Computed values

At the PBE level, InGaAsSb (space group R3m, no. 160) (+1.2% (0001) biaxial strain) shows a lowest optical phonon at the zone centre (negative if imaginary) of 40.66 cm⁻¹. At the r2SCAN level, lithium digermanate (space group Ccc2, no. 37) shows a theoretical least direct gap of 4.27 eV. According to DD-RSH-CAM with spin-orbit coupling, Ca3In2N4 (space group Pnnm, no. 58) has a theoretical excess of the least direct gap over the band gap by DD-RSH-CAM of 0.00 eV. According to VASP (PBEsol with hybrid band edges), BAs:Be ([Be] = 10^18.45 cm⁻³, growth temperature 900 °C, anion share 1) has a log10 of the holes per cm³ of 18.31 and a supersaturation of -0.368 eV. According to PBE+D3(BJ), InGa3Se4 (space group P3m1, no. 156) (+2% biaxial strain in (0001), no Poisson relaxation) has a mean distance to the nearest neighbour of 2.535 Å, a shortest distance from Ga to its first shell of neighbours of 2.462 Å and a longest distance from Ga to its first shell of neighbours of 2.623 Å. At the r2SCAN level, Mo2ZnN (space group P63mc, no. 186) shows a density of 8.92 g/cm³, a cohesive energy of 4.58 eV/atom and a states at Fermi level of 0.56 per eV per atom. At the BLYP level, a (001)-oriented surface of rocksalt tin monoselenide (6.0 Å thick) shows a surface electron affinity of 2.99 eV. In the lab, SnSe (orthorhombic (GeS-type, Pnma)) shows a surface electron affinity of 4.03 eV ((100) face, photoemission plus optical absorption). According to r2SCAN+D4, BiNbSe2Br5 (space group F222, no. 22) has a density of 4.92 g/cm³ and an energy above competing phases of 26 meV/atom.